Calculated properties

Heusler Ni2NbGa (Fm-3m, no. 225) by rVV10 → lattice constant a 6.023 Å; vs measured: a = 5.958 Å (Cu2MnAl type)
ordered InAs0.5P0.25Sb0.25 (I-4, no. 82), +2% (001) biaxial strain by r2SCAN → lattice constant a 6.294 Å, lattice constant c 12.06 Å, density 5.298 g/cm³, mean distance to the nearest neighbour 2.648 Å, shortest distance from In to its first shell of neighbours 2.607 Å, longest distance from In to its first shell of neighbours 2.809 Å
Pt4NiAg (P4/mmm), spins ferromagnetic by r2SCAN → lattice constant a 2.756 Å, lattice constant c 11.75 Å, density 17.61 g/cm³, mean distance to the nearest neighbour 2.678 Å
Ba3SrAu2O (C2/m, no. 12), +1% [010] uniaxial strain by r2SCAN → lattice constant a 7.272 Å, lattice constant b 17.07 Å, lattice constant c 4.974 Å, density 6.701 g/cm³, mean distance to the nearest neighbour 2.891 Å, shortest distance from Sr to its first shell of neighbours 2.487 Å
Cs2K2ZnP2 (R-3m, no. 166) by r2SCAN → lattice constant a 6.034 Å, lattice constant c 25.78 Å, density 2.888 g/cm³, mean distance to the nearest neighbour 2.882 Å, shortest distance from P to its first shell of neighbours 2.199 Å, longest distance from P to its first shell of neighbours 2.199 Å
C22F14 (C2/m, no. 12), P = 2 GPa by HSE06+D3 → lattice constant a 8.722 Å, lattice constant b 7.449 Å, lattice constant c 12.80 Å, density 2.160 g/cm³, mean distance to the nearest neighbour 1.323 Å, shortest distance from C to its first shell of neighbours 1.203 Å; vs measured: C22F14 (C2/m): a = 8.956, b = 7.671, c = 13.26 Å (X-ray diffraction, on the paper's own axes)
Hg2SO4 (P2/c) by r2SCAN+D3(BJ) → lattice constant a 6.336 Å, lattice constant b 4.390 Å, lattice constant c 8.366 Å, density 7.103 g/cm³, mean distance to the nearest neighbour 1.688 Å, β of the conventional cell 92.41 °; vs measured: a = 6.28, b = 4.427, c = 8.367 Å (X-ray diffraction, on the paper's own axes)
Ta2Ru4CoNi (P4/mmm), -1% uniaxial strain along [001] by r2SCAN → lattice constant a 3.831 Å, lattice constant c 7.457 Å, density 13.41 g/cm³, mean distance to the nearest neighbour 2.672 Å, shortest distance from Co to its first shell of neighbours 2.672 Å, longest distance from Co to its first shell of neighbours 2.709 Å
ordered MgSn0.5Si0.5N2 (I-42m, no. 121) by HSE06 → lattice constant a 4.498 Å, lattice constant c 9.480 Å, density 4.353 g/cm³, mean distance to the nearest neighbour 1.877 Å, shortest distance from N to its first shell of neighbours 1.763 Å, longest distance from N to its first shell of neighbours 1.763 Å
Ag7PbP3S12 (P21/c) by optB88-vdW → lattice constant a 10.924 Å, lattice constant b 9.864 Å, lattice constant c 21.413 Å, cell angle β 119.09 degrees
VIr3 (Pm-3m) by r2SCAN → lattice constant a 3.809 Å, density 18.85 g/cm³, mean distance to the nearest neighbour 2.694 Å; vs measured: a = 3.81 Å (diffraction)
InVCGe (R3m, no. 160) by rev-vdW-DF2 → lattice constant a 2.977 Å, lattice constant c 24.52 Å, density 6.626 g/cm³, mean distance to the nearest neighbour 2.317 Å, mean spacing of the layers 8.175 Å
Cs2K2Cd4AsP3 (Cm) by HSE06 → lattice constant a 23.08 Å, lattice constant b 4.455 Å, lattice constant c 7.717 Å, density 4.270 g/cm³, mean distance to the nearest neighbour 2.946 Å, β of the conventional cell 109.5 °
Co5Ni3Ag2 (P3m1, no. 156) by PBEsol → lattice constant a 2.560 Å, lattice constant c 20.78 Å
Y6Ge2SbSe3 (P-1, no. 2), I substitutional on Se (site 2 of 2), on 1 of 12 sublattice sites by r2SCAN → lattice constant a 4.186 Å, lattice constant b 8.402 Å, lattice constant c 9.358 Å, mean distance from the doped site to its 6 nearest neighbours 3.170 Å, change in volume per atom 0.991 %
Pd5SnSe2 (I4/mmm, no. 139) by r2SCAN+D3(BJ) → lattice constant a 3.977 Å, lattice constant c 18.05 Å, density 9.411 g/cm³, mean distance to the nearest neighbour 2.574 Å, mean spacing of the layers 9.024 Å
RhCo3Ni2 (Amm2, no. 38) by PBEsol → lattice constant a 4.037 Å, lattice constant b 7.546 Å, lattice constant c 4.344 Å, density 9.964 g/cm³, mean distance to the nearest neighbour 2.474 Å, shortest distance from Ni to its first shell of neighbours 2.467 Å
AlMn (P4/mmm), -1.2% biaxial strain in the (001) plane by PBEsol (remark: not the ground state) → lattice constant a 2.757 Å, lattice constant c 3.246 Å, density 5.515 g/cm³, mean distance to the nearest neighbour 2.536 Å, shortest distance from Al to its first shell of neighbours 2.536 Å, longest distance from Al to its first shell of neighbours 2.757 Å; vs measured: unstrained AlMn (τ (L1_0), P4/mmm): density 5.2 g/cm³; unstrained AlMn (τ, tetragonally distorted CsCl type, P4/mmm): a = 2.77, c = 3.54 Å
lawrencite (FeCl2) (R-3m) by PBE+D3 (remark: D3 may have made this false) → lattice constant a 3.481 Å, lattice constant c 17.631 Å; vs measured: a = 3.579 Å (CdCl2 type)
TiMn2Ga5 (I4/mmm, no. 139) by r2SCAN → lattice constant a 3.876 Å, lattice constant c 15.53 Å, density 7.207 g/cm³, mean distance to the nearest neighbour 2.620 Å
ordered In0.2Al0.8P0.2Sb0.8 (I-4, no. 82) by HSE06 → lattice constant a 9.617 Å, lattice constant c 6.093 Å, density 4.366 g/cm³, mean distance to the nearest neighbour 2.550 Å, shortest distance from Al to its first shell of neighbours 2.410 Å, longest distance from Al to its first shell of neighbours 2.671 Å
B3 BeTe, Si substitutional on Te, on 1 of 27 sublattice sites by r2SCAN → lattice constant a 5.642 Å, mean distance from the doped site to its 4 nearest neighbours 2.336 Å, change in volume per atom -0.852 %
CdClI (P21/m, no. 11) by rev-vdW-DF2 → lattice constant a 6.702 Å, lattice constant b 4.102 Å, lattice constant c 6.938 Å, density 4.806 g/cm³, mean distance to the nearest neighbour 2.758 Å, β of the conventional cell 95.54 °
ordered SnS1.5Te0.5 (P3m1, no. 156) by r2SCAN+rVV10 → lattice constant a 3.762 Å, lattice constant c 12.39 Å, density 5.045 g/cm³, mean distance to the nearest neighbour 2.650 Å